Compound, Symmetry, System, Functional, Remark, Result, expt.
monoclinic calcium pyrovanadate, C2/m, "Cl_O center, site 2c at 0 0 0.5", r2SCAN with HSE06 band edges, further charges may be stable, (+/0) thermodynamic transition level above the valence band edge 3.39 eV; (+/0) thermodynamic transition level below the conduction band edge 1.39 eV, -
monoclinic Ba4SiGe3, Cm, -, r2SCAN meta-GGA, -, density of states within about 0.2 eV of the Fermi energy 0.283 states/eV per atom; modulus of rigidity (Hill average) 20.28 GPa; polycrystalline Young's modulus (Hill) 50.54 GPa; ν (Hill average) 0.246; isotropic aggregate VP 3.455 km/s; polycrystalline shear wave velocity 2.005 km/s, -
Sc4NiC2Bi, P-6m2, -, r2SCAN meta-GGA, -, scandium 3d density of states at the Fermi energy per eV per scandium atom 0.44; nickel 3d density of states at the Fermi energy per eV per nickel atom 0.30; carbon 2p density of states at the Fermi energy per eV per carbon atom 0.022; bismuth 6s density of states at the Fermi energy per eV per bismuth atom 0.014; bismuth 6p density of states at the Fermi energy per eV per bismuth atom 0.25, -
zircon lutetium orthovanadate, -, -, SCAN, -, volume per atom 12.7 Å³ per atom, "volume 12.80 Å³/atom (298 K, diffraction)"
tetragonal Mg14ZnMnO16, P4/mmm, -, r2SCAN meta-GGA, -, mean local plus induced spin moment per Mn atom 4.95 μ_B, -
trigonal SnGe8(0001), P-3, -, r2SCAN+rVV10, -, WF 4.56 eV, -
Zr3Ru4Zn, R-3m, -, r2SCAN meta-GGA, -, reflectance (λ = 450 nm) 52 %; reflectance (λ = 550 nm) 51 %; reflectance (λ = 633 nm) 48 %; reflectance (λ = 650 nm) 47 %, -
hexagonal boron monosulfide, P6_3/mmc, -, HSE06 hybrid DFT, -, calculated band-gap energy 2.95 eV, "BS (rhombohedral (r-BS), R-3m): optical gap 3.1 eV (powder, absorption onset at 400 nm, p-type, UV-vis absorption)"
monoclinic LaSbF8, P2_1/m, holes, HSE06 with spin–orbit coupling, "The holes are so heavy that they may hop rather than move in bands, which the calculation assumes", thermoelectric power (TEP) at 900 K with doping of 1e+18 per cubic centimetre 866 μV/K; thermoelectric power (TEP) at 900 K with doping of 1e+19 per cubic centimetre 668 μV/K; thermoelectric power (TEP) at 900 K with doping of 1e+20 per cubic centimetre 470 μV/K; thermoelectric power (TEP) at 900 K with doping of 1e+21 per cubic centimetre 271 μV/K, -
pyroxene NaMnGe2O6, -, -, r2SCAN+U, -, density 4.56 g/cm^3; decomposition energy ΔEd (compound minus competing phases) 3 meV atom⁻¹, -
tetragonal CrPt12Zn3, P4/mmm, -, GGA-PBEsol, -, density of states within about 0.4 eV of the Fermi energy 0.812 states/eV per atom; spin polarisation near the Fermi level 16.38 %; modulus of rigidity (Hill average) 94.69 GPa; polycrystalline Young's modulus (Hill) 252.3 GPa; elastic modulus C11 340.8 GPa; elastic modulus C12 205.3 GPa, -
"In0.1875Ga0.8125As0.4375Sb0.5625/ZnTe0.75Se0.25 heterojunction, pseudomorphic on GaSb(110)", -, -, HSE06 with spin–orbit coupling, -, valence-band offset (In0.1875Ga0.8125As0.4375Sb0.5625 minus ZnTe0.75Se0.25) 0.684 eV; calculated energy gap of In0.1875Ga0.8125As0.4375Sb0.5625 0.161 eV; calculated energy gap of ZnTe0.75Se0.25 1.607 eV, -
"film of crystalline W3Hf on a-ZrO2, with 7 interfacial O atoms per nm²", -, -, r2SCAN meta-GGA, a learned potential made the glass; this method failed its lab check, gate electrode EWF 3.933 eV, -
monoclinic Cs2RbKCd4P4, C2/m, +2% biaxial strain in the (010) plane, PET-OMat-S (machine-learned potential), -, volume per atom 33.0 Å³ per atom, -
orthorhombic CaYbInS4, Pnma, at 600 K, r2SCAN+rVV10, -, median MFP of heat-carrying phonons 36 nm; median group velocity of heat-carrying phonons 1.9 km/s; median phonon scattering time for heat-carrying modes 15 ps, -
HfPN3, C2/c, -, r2SCAN meta-GGA, -, average vibrational frequency of the hafnium atoms 146 cm⁻¹; average vibrational frequency of the phosphorus atoms 562 cm⁻¹; average vibrational frequency of the nitrogen atoms 615 cm⁻¹, -
orthorhombic BaPtBi, Imma, -, r2SCAN+rVV10, -, interband part of Im ε(ω) at a photon energy of 3 eV 9.1; interband part of Im ε(ω) at a photon energy of 5 eV 6.8, -
monoclinic Sr5Ge2N6, C2/c, "V_N center, site 8f at 0.22 0.07 0.44, in equilibrium with the phases into which the crystal would decompose", r2SCAN with HSE06 band edges, -, charge-state +3 formation energy (EF at the VB maximum) -2.22 eV; charge-state +2 formation energy (EF at the VB maximum) -1.69 eV; charge-state +1 formation energy (EF at the VB maximum) -0.92 eV; charge-state 0 formation energy (EF at the VB maximum) 1.06 eV; charge-state -1 formation energy (EF at the VB maximum) 4.05 eV, -
triclinic C11H16Cl2CuN4, P-1, -, r2SCAN+rVV10, -, elastic stiffness C45 -2.8 GPa; elastic stiffness C46 2.7 GPa; elastic stiffness C56 -3.2 GPa, -
hexagonal NdP3O9·3H2O, P-6, -, r2SCAN meta-GGA, -, mean Bader effective charge QB of Nd 2.45 e; mean Bader effective charge QB of H 0.62 e; mean Bader effective charge QB of P 3.88 e; mean Bader effective charge QB of O -1.48 e, -
VW6Mo, P4/mmm, -, r2SCAN meta-GGA, -, modulus of rigidity 142 GPa; Young's modulus of elasticity 368 GPa; Poisson's ratio ν 0.30; density 16.7 g/cm^3; bulk modulus 300 GPa; universal elastic anisotropy index 0.08, -
"β-AlGaO3/β-In0.5Al1.5O3 heterojunction, pseudomorphic on β-AlGaO3(001)", -, -, a dielectric-dependent hybrid with spin–orbit coupling, this method failed a lab check: barrier for holes, valence-band offset (β-AlGaO3 minus β-In0.5Al1.5O3) 0.015 eV, -
perovskite BaZrS3, Pnma, -, LAK, -, E_form -2.13 eV per atom, -
tetragonal Mg15ZnO16, P4/mmm, at 600 K, r2SCAN meta-GGA, -, κ_lat 13 W/(m·K); lattice thermal conductivity κ_pure of isotopically pure material 13 W/(m·K); κph with boundary scattering for 100 nm grains 8.7 W/(m·K); lattice contribution to the thermal diffusivity 3.1 mm²/s; volumetric specific heat at constant volume 4.11 MJ/(m³ K); Cv-weighted anharmonic phonon linewidth as % of frequency 2.3, -
monoclinic Sn3WO6, C2/c, -, r2SCAN+rVV10, -, elastic stiffness C44 14.7 GPa; elastic stiffness C55 8.3 GPa; elastic stiffness C66 31.5 GPa; elastic stiffness C15 -0.5 GPa; elastic stiffness C25 2.8 GPa; elastic stiffness C35 -3.0 GPa, -
orthorhombic Y2CuN, Cmcm, -, r2SCAN meta-GGA, -, reflectance (λ = 450 nm) 41 %; reflectance (λ = 550 nm) 36 %; reflectance (λ = 633 nm) 37 %; reflectance (λ = 650 nm) 38 %, -
monoclinic BiSb3Se6, Pm, -, r2SCAN+D3(BJ), -, softest optical mode frequency at q = 0 (negative if unstable) 42.26 cm⁻¹, -
orthorhombic ZnAlAsSe, Pmn2_1, "bands: hse06, direction: fastest, kelvin: 300, field: 100, length: 50, height: 0.28", "ensemble Monte Carlo (on r2SCAN's valleys corrected by HSE06, with an input set by hand)", with an input chosen by hand, "electron peak velocity v_peak 1.46 10⁷ cm/s; field E at which electron vd reaches 90% of v_max 16 kV/cm; relative decrease in electron velocity between the peak-velocity field and twice that field 15 %; v_drift (electrons, F = 100 kV/cm) 1.10 10⁷ cm/s; average electron energy at 100 kV/cm 0.496 eV; transient electron drift velocity averaged over the initial 50 nm at 100 kV/cm 3.11 10⁷ cm/s", -
orthorhombic TaZrSi, Fmmm, -, GGA-PBEsol, doubtful: it relaxed to a cell whose proportions differ from the given one's by over 8%, softest optical mode frequency at q = 0 (negative if unstable) 120.6 cm⁻¹; electron-phonon coupling strength λ 0.363; 300 K electron mean free path 5.668 nm, -
tetragonal Ba2LuCu3O6, P4/mmm, -, r2SCAN+U, -, E_form -2.17 eV per atom, -
orthorhombic Mg6Pb2Ge, Immm, -, HSE06 hybrid DFT, -, calculated band-gap energy 0.26 eV, -
hexagonal RbMg(CO3)F, P-62m, -, r2SCAN meta-GGA, -, modulus of rigidity 31.3 GPa; Young's modulus of elasticity 81.8 GPa; Poisson's ratio ν 0.31; density 3.40 g/cm^3; bulk modulus 69.3 GPa; universal elastic anisotropy index 0.76, -